Q: What does r²SCAN give for Al7Co6Pr7 (P4/mbm)?
A: The mean atomic volume is 20.5 Å^3/atom.
Measurements on it find a volume of 20.09 Å³/atom (diffraction).